| formula | symmetry | system | functional | calculated band gap [eV] | measured |
|---|---|---|---|---|---|
| Zr2Co2Sn | - | film with its surfaces parallel to the (100) planes, thickness t ≈ 11 Å (ordered-cell indices), Ir substitution at the outermost Co sites | HISS | 0.00 | - |
| Au2ZnGa2 | P-3m1 | - | DFT-HSE06 | 0.00 | - |
| NaOH·H2O | C2/m | - | r2SCAN+rVV10 | 4.67 | - |
| SrAuF6 | C2/m | - | DFT-HSE06 | 2.23 | - |
| Cu2Au5Al2 | P1 | - | DFT-r2SCAN | 0.00 | - |
| SnP3O9 | P312 | - | DFT-HSE06 | 4.65 | - |
| CeOBr2 | P63/mmc | - | DFT-HSE06 | 1.97 | - |
| Sc2PtSi | P2_1/m | - | DFT-r2SCAN | 0.00 | - |
| BaNi2Si | P63/mmc | (10-10) surface, 13.9 Å film | r2SCAN+rVV10 | 0.00 | - |
| ZrMoN2 | Pnma | - | r2SCANh | 0.00 | - |
| Nb2VSi2 | P4/mbm | (100) facet, thickness t = 13.0 Å | DFT-HSE06 | 0.00 | - |
| K4ReO5 | I4 | - | DFT-r2SCAN | 0.85 | - |
| TiNbCN | Pmm2 | - | TM | 0.00 | - |
| MgB2C2 | Pnnm | - | DFT-HSE06 | 2.20 | - |
| SrSI | C2/m | - | DFT-HSE06 | 3.68 | - |
| In2Ga2SnO8 | C2/m | - | evGW0@r2SCAN | 3.29 | - |
| ZrIrSi2 | Cmcm | - | DFT-r2SCAN | 0.00 | - |
| Na2TaBiO6 | R3 | +1.6% biaxial strain in (10-10), no Poisson relaxation | DFT-r2SCAN | 1.47 | - |
| strontium fluorotitanate | R-3m | under biaxial strain of -1.5% in the (0001) plane | HISS | 7.54 | - |
| InGaSn2S5 | Cmc2_1 | - | DFT-HSE06 | 1.24 | - |
| α-BaZn2As2 | Pnma | single point on the r2SCAN geometry | QSGW with the vertex | 1.09 | BaZn2As2 (tetragonal ThCr2Si2-type (beta), I4/mmm): band gap 0.23 eV (ceramic, four-probe dc conductivity) |
| Ti2PdNi3Al2 | P3m1 | +2% [1-100] uniaxial strain, lateral dimensions fixed | vdW-DF2 | 0.00 | - |
| RbPCl4 | C2/m | - | r2SCAN+rVV10 | 3.54 | - |
| Sr4CaO5 | C2/m | - | DFT-HSE06 | 4.86 | - |